elpasolite cesium silver bismuth chloride / HSE06 / computed band-gap energy: 2.9 eV [observed: band gap 2.8 eV (indirect)]
BaFe2C4N4 (P1) / r2SCAN+rVV10 / crystallographic density D_x: 3.38 g/cc / decomposition energy ΔE_d (compound minus competing phases): 394 meV per atom / cohesive energy: 5.68 eV atom⁻¹
defect chalcopyrite zinc indium telluride / an independent-particle absorption spectrum (r2SCAN+rVV10, shifted to HSE06's gap) / birefringence value (Δn) at λ = 589 nm: 0.067 / n at 589 nm: 3.48 / computed optical absorption edge minus bandgap: 0.06 eV
MgGeN2 (R-3m) / LDA / computed direct gap E_g,dir: 2.764 eV [observed: MgGeN2 (Pna21): band gap 4.28 eV (film, optical transmittance)]
Mn2Ag4NaCl12 (P2/m) / r2SCAN+U+rVV10 / cell volume per atom: 24 Å³ per atom
TaTiSi2 (P4/mmm), lattice fixed to that of TiTaAl2 / LAK (remark: doubtful) / mean magnitude of the group velocity on the Fermi surface: 4.707 10⁵ m/s
IrCd2K3O6 (C2/m) / r2SCAN / cell volume per atom: 14 Å³ per atom
In6PAs2Sb3 (Cm), (100) in-plane biaxial strain of +1% / r2SCAN / computed band-gap energy: 0.0 eV
Sn2ThSr2As4 (P-3m1) / r2SCAN+rVV10 / E_form: -1.1 eV atom⁻¹
crystal of GaAs with magnesium doping of 10^17.35 per cm³, thermally annealed at 550 °C following 720 °C growth at anion share 0.4 under hydrogen at 10^−1 bar / HSE (33% exact exchange) defect energies in mass action / log₁₀ of the free-hole density n_h in cm⁻³: 17.31 / dopant chemical potential relative to saturation: -0.416 eV
V5KSe8 (C2/m) / PBEsol / crystallographic density D_x: 5.94 g/cc / density of states at the Fermi level: 0.50 per eV per atom
vanadium(III) fluoride (VF3) (R-3c) / r2SCAN+rVV10 / cell volume per atom: 12 Å³ per atom [observed: volume 12.95 Å³/atom (diffraction)]
magnesium hydroxide (Mg(OH)2) (Fdd2) / r2SCAN+D3 / crystallographic density D_x: 2.67 g/cc / decomposition energy ΔE_d (compound minus competing phases): 41 meV per atom [observed: Mg(OH)2 (brucite, P-3m1): density 2.4 g/cm³]
SnAg2SrTe4 (I-42m) / r2SCAN+rVV10 / crystallographic density D_x: 6.03 g/cc / cohesive energy: 3.27 eV atom⁻¹ / density of states at the Fermi level: 0.041 per eV per atom
NdSc3(BO3)4 (R32) / PBE / cell volume per atom: 11 Å³ per atom
AlB2-type LuB2 (P6/mmm) / PBEsol / lowest Γ-point phonon frequency excluding acoustic modes (imaginary reported as negative): 362.9 cm⁻¹ / ab-plane electron-phonon resistivity at 300 K: 9.172 μΩ-cm / phonon-induced electrical resistivity in the c direction at 300 K: 10.39 μΩ-cm / electron-phonon coupling constant λ: 0.356 / electronic mean free path at T = 300 K: 11.74 nm
rock-salt zirconium carbide (Fm-3m) / PBE / cell volume per atom: 13 Å³ per atom [observed: volume 12.98 Å³/atom (298 K, diffraction)]
Ba2ThC6 (C2/c) / r2SCAN+rVV10 / crystallographic density D_x: 5.45 g/cc / decomposition energy ΔE_d (compound minus competing phases): 20 meV per atom / cohesive energy: 6.54 eV atom⁻¹ / density of states at the Fermi level: 0.20 per eV per atom
AlBP2 (P3m1) / PET-OMAD-S (machine-learned potential) / lowest Γ-point phonon frequency excluding acoustic modes (imaginary reported as negative): 52.51 cm⁻¹
AgP2BiSe6 (R-3), two-dimensional crystal, 1 monolayer / HSE06@PBE (remark: doubtful) / E_vac − E_VBM: 6.3 eV
MgIn5 (P-62m), (10-10) surface, 10.1 Å film / r2SCAN / average DOS within approximately ±0.2 eV of the Fermi level: 0.422 states/eV per atom
ZrO2: monoclinic ZrO2 with 1 C, 1 N and 1 H added, and 1 O removed, structure 023b4e / PBEsol / total energy change from the initial state: -0.83 eV
In2ScYN4 (R-3m) / PBEsol / elastic Debye temperature θ_D: 533.1 K
cubic perovskite cesium cadmium fluoride (Pm-3m), (001) in-plane biaxial strain of -1% / r2SCAN / crystallographic density D_x: 5.629 g/cc / mean nearest-neighbor separation: 2.413 Å / distance from fluorine to the closest atom in its first coordination shell: 2.221 Å / longest F–X distance (X = first-shell neighbor): 2.259 Å / ε_zz (z normal to the (001) plane): 0.682 % [observed: unstrained CsCdF3 (perovskite (cubic), Pm-3m): density 5.639 g/cm³ (298 K, X-ray)]
AuRbI3 (I4/mmm) / HSE06 / computed E_g^dir: 0.70 eV
calcium magnesium silicide (CaMgSi) (Pnma) / r2SCAN / computed E_g^dir: 0.17 eV [observed: band gap 0.26 eV (photoemission)]
GaIn4As5 (R3m) / MACE-MPA-0+D3(BJ) (machine-learned potential) / Hill shear modulus: 21.13 GPa / Young's modulus (Voigt–Reuss–Hill average): 56.50 GPa / C11: 92.86 GPa / C12: 42.68 GPa / C13: 35.97 GPa / C33: 104.6 GPa
SnBeK2Te4 (I-42m) / r2SCAN+rVV10 / computed band-gap energy: 1.0 eV
Ga2NiEu (Cmcm) / r2SCAN / crystallographic density D_x: 7.72 g/cc / decomposition energy ΔE_d (compound minus competing phases): 9 meV per atom / cohesive energy: 3.68 eV atom⁻¹ / density of states at the Fermi level: 0.75 per eV per atom
Al3Mo2Ti3 (Pn-3m) / PBE / net spin moment: 0.0 μ_B/atom
indium suboxide (In2O) (P-3m1) / HSE06+D3 / net spin moment: 0.0 μ_B/atom
Th2YbLa2 (R-3m) / PBEsol / room-temperature resistivity: 50 μΩ-cm